Simulation summary

r2SCAN meta-GGA gives Ti5Sb3P in P6_3/mcm a volume of 17.6 Å³ per atom.

PET-MAD-S 1.6 (machine-learned potential) gives MgCdHg2Te4 in P4mm a volume of 28.1 Å³ per atom.

Experiment gives Ag(C4H4N2)(NO2) (C2/c) a volume of 10.95 Å³/atom (220 K, diffraction). r2SCAN+rVV10 gives Ag(C4H4N2)(NO2) in C2/c a volume of 10.2 Å³ per atom.

r2SCAN meta-GGA gives Nd2Ti3O8Cl2 in Pbcn a volume of 14.4 Å³ per atom.

r2SCAN+U gives Cs2FeO4 in Pnma a volume of 21.0 Å³ per atom.

r2SCAN+rVV10 predicts that NaTlPb2Cl6 in R3 has a volume of 30.6 Å³ per atom.

Measurements on SiS2 (I-42d) find a volume of 21.34 Å³/atom (diffraction). HSE06 hybrid DFT gives tetragonal SiS2 in I-42d a volume of 22.6 Å³ per atom.

When Hg3S2F2 (I213) is measured, the volume is 19.26 Å³/atom (diffraction). r2SCAN+rVV10 gives Hg3S2F2 in I2_13 a volume of 18.9 Å³ per atom.

r2SCAN+rVV10 gives BiAl3O6 in P-3 a volume of 11.3 Å³ per atom.

revPBE gives alpha-CuN3 a volume of 32.9 Å³ per atom.

r2SCAN meta-GGA predicts that TiTaCu in P4/nmm has a volume of 15.5 Å³ per atom.

r2SCAN+rVV10 predicts that Cs2Yb2SbP in P4mm has a volume of 37.3 Å³ per atom.